Calculated properties

tetragonal ordered Cs0.25K0.25Rb0.5MgAs in #107
functional: PBEsol
formation energy per atom: -0.67 eV atom⁻¹

La2CoPN in P21/m
functional: r2SCAN
volume: 19.6 Å³/atom

tetragonal KSb4F13 in #87
functional: r²SCAN+rVV10
E_above_hull: 63 meV/atom
cohesive energy: 3.87 eV atom⁻¹
D_calc: 4.70 g/cm3
spin-orbit-corrected formation energy per atom: -2.547 eV atom⁻¹
expt.: KSb4F13 (I-4): density 4.32 g/cm³ (measured density)

downeyite (SeO2), p-type carriers
functional: r²SCAN + spin-orbit coupling
Seebeck coefficient (1e+18 cm⁻³ doping, 600 K): 718 μV K⁻¹
Seebeck coefficient (1e+19 cm⁻³ doping, 600 K): 520 μV K⁻¹
Seebeck coefficient (1e+20 cm⁻³ doping, 600 K): 324 μV K⁻¹
Seebeck coefficient (1e+21 cm⁻³ doping, 600 K): 144 μV K⁻¹

rhombohedral CaLaNS in #160
functional: r2SCAN
n (E ⊥ c): 2.526
n (E ∥ c): 2.406

monoclinic C11H15N3O2 in #15
functional: HSE06
theoretical VBM–CBM gap: 3.25 eV

Sc2ZrTe4 in Cmmm
functional: PET-OMat-S (machine-learned potential)
lowest Γ-point phonon frequency excluding acoustic modes (imaginary reported as negative): 48.44 cm⁻¹

cubic Pb2AlTaO6 in #225
functional: Meep, on r²SCAN with the gap of HSE06
wire-grid PER at 193 nm: 30.5 dB
WGP transmission T (λ = 193 nm): 26 %

tetragonal TiCoGa4Ge in #123
functional: r2SCAN
D_calc: 7.16 g/cm3
decomposition energy (negative if stable): 93 meV/atom
cohesive energy: 3.74 eV atom⁻¹
electronic DOS g(EF): 0.43 per eV per atom

Zr2Si3C2Ge3 in R3m
functional: r2SCAN
theoretical VBM–CBM gap: 0.00 eV

orthorhombic Ga5P3Se3 in #25
functional: HSE06 + spin-orbit coupling
electrical conductivity per relaxation time σ/τ of the undoped material at 900 K: 0.00036 ×10¹⁸ per Ω m s

cubic VW in #227
functional: HSE06
N(E) within ~0.2 eV of EF: 0.713 states/eV per atom
mean Fermi speed: 6.762 10⁵ m/s

orthorhombic BaRhPdAl5 in #44
functional: r2SCAN
spectral width of the hyperbolic regime: 0.00 eV
avg. Im ε_inter for λ from 800 to 2500 nm: 35

FrP5 in Pmc21
functional: r²SCAN+rVV10
phosphorus 3p occupation number per atom: 3.5
barycentre of the filled part of the P 3p band referenced to the valence band edge Ev: -3.41 eV

rhombohedral Ga3Si2As3 in #160
functional: r2SCAN
magnetic moment per atom: 0.00 μB/atom

trigonal CaI2(0001)/tetragonal SnO2(110) junction
functional: r²SCAN+rVV10
work of separation per unit area: 0.251 J m-2
d_min (film–substrate): 3.08 Å
interface dipole Δ: -0.457 eV

hexagonal NiSb(10-11)/cubic KF(100) junction
functional: r²SCAN+rVV10
d_min (film–substrate): 2.02 Å
interface dipole Δ: 2.21 eV

Mg5RhAu4 in P4/mmm
functional: r2SCAN
interband ε2 at 3 eV: 5.9
interband ε2 at 5 eV: 2.6

monoclinic Ag2GeS3 in #9, +3% biaxial strain in the (001) plane
functional: HSE06
theoretical minimum direct band gap: 1.429 eV
expt.: unstrained Ag2GeS3 (Cmc21): smallest direct gap 2.13 eV (powder, UV-vis diffuse reflectance)

monoclinic V2Ni8Rh in #12
functional: r2SCAN
second-order elastic constant C11: 388 GPa
second-order elastic constant C12: 191 GPa
second-order elastic constant C13: 113 GPa
second-order elastic constant C22: 319 GPa
second-order elastic constant C23: 185 GPa
second-order elastic constant C33: 384 GPa

spinel MgIn2S4, p-type carriers
functional: HSE06 + spin-orbit coupling
Seebeck coefficient (1e+18 cm⁻³ doping, 600 K): 830 μV K⁻¹
Seebeck coefficient (1e+19 cm⁻³ doping, 600 K): 631 μV K⁻¹
Seebeck coefficient (1e+20 cm⁻³ doping, 600 K): 433 μV K⁻¹
Seebeck coefficient (1e+21 cm⁻³ doping, 600 K): 236 μV K⁻¹

MgMnRu4Ga2 in P4/mmm
functional: PBEsol
remark: without LO-TO splitting
highest Γ-point phonon frequency: 349 cm⁻¹

karrooite (MgTi2O5) in #63
functional: r²SCAN+U
rigidity modulus: 80 GPa
modulus of elasticity: 208 GPa
expt.: Young's modulus 241 GPa (polycrystal)

NiAs-type IrSn in P63/mmc, Mn substituting for Ir, 16.7% Mn
functional: AM05
N(E) within ~0.4 eV of EF: 0.541 states/eV per atom
spin polarization near the Fermi level: -22.09 %
cell spin magnetic moment: 3.405 Bohr magnetons
largest local magnetic moment (spin contribution): 3.259 Bohr magnetons